Computed values

Formula	Space group	Case	Functional	Remark	Computed Eg [eV]	experimental value
trigonal Ta₃MoGe₂C₂	P3m1	-	LDA (VWN)	-	0.00	-
rhombohedral AlSiSe	R-3m	-	HSE06	-	1.76	-
monoclinic RuAsSe(100)	P2₁/c	11.2 Å film	MVS	-	0.33	-
monoclinic NaYbCl₄	P2/c	-	HSE06	-	3.25	-
orthorhombic Cs₂HgGaI₃	Immm	-	HSE06	-	0.16	-
cubic Cs₂NaAgF₆	Fm-3m	-	HSE06	-	2.82	-
rhombohedral Cd₂Mg₃S₂Te₃	R3m	-1% biaxial strain in the (0001) plane	HSE06	-	1.45	-
4Hb-TaS2	P63/mmc	-2.25% biaxial strain in the (11-20) plane	HSE06+D3(BJ)	-	0.00	-
triclinic Hg₂OsF₈	P-1	-	HSE06	-	1.43	-
tetragonal CuAl₂SbSe₂	I-4m2	-	M06-2X	-	3.39	-
orthorhombic Ni₂Al	Cmc2₁	at 5 GPa	HSE06	-	0.00	-
orthorhombic Li₂HgTe₂	Fdd2	-	DD-r2SCANH with spin-orbit coupling	-	2.02	-
orthorhombic Rb₄ZrTiAs₄	I222	-	LDA	-	0.36	-
tetragonal TiCrAg	P4/nmm	-	r2SCAN	-	0.00	-
monoclinic Ti₂VC₂(001)	C2/m	11.0 Å film	HSE06	-	0.00	-
triclinic AlS₂	P-1	-	HSE12s	-	2.54	-
V7Sn	I4/mmm	-	r2SCAN+SOC	-	0.00	-
monoclinic CuPtF₆	Cc	-	HSE06	-	3.62	-
tetragonal Ba₂GaMoO₆	I4/mmm	-	HSE06	-	1.55	-
monoclinic La₂ZnNiO₆	P2₁/c	-	r2SCAN+U	-	1.14	-
orthorhombic vanadyl molybdate	Pnma	-	HSE06	-	1.48	VMoO5 (P4/n): optical gap = 0.9 eV (direct allowed extrapolation, lower of two edges, photoacoustic spectroscopy)
paratellurite (tellurium(IV) oxide)	-	-	HSE06+D3	-	4.24	band gap = 3.58 eV (powder, 295 K, diffuse reflectance)
cubic TiMnRhSn	F-43m	-	PBEsol	doubtful: the gap is so narrow that the bands may be crossed or inverted	0.03	-
tetragonal Cu₂GaBS₄	I-4	-	r2SCAN	-	2.20	-
tetragonal Ba₃Nb₂O₅S₂	I4/mmm	-	r2SCAN	-	0.00	-
Ca2LaInCu2Se6	Pm	-	HSE06	-	1.16	-
cubic titanium disulphide	-	-	vdW-DF2	-	0.00	TiS2 (C6 (CdI2 type), P-3m1): optical gap = 0.7 eV (298 K, near-stoichiometric, slightly Ti-rich)
InGa2TeSe2	-	sheet, +1% uniaxial strain in its plane, at right angles to a shortest lattice vector	HSE06@PBE	-	1.82	-
monoclinic Ca₃Al₂Ge₄	C2/m	-	HSE06	-	0.00	-
trigonal Cs₂KPb₃Po(CO₃)₂F₃	P3m1	-	HSE06	-	1.58	-
zinc-blende GaP	F-43m	on the r2SCAN structure	HSE06	-	2.27	band gap = 2.26 eV (zinc blende, indirect)
monoclinic Na₃LiSn₂O₆	C2/m	-	HSE06	-	4.59	-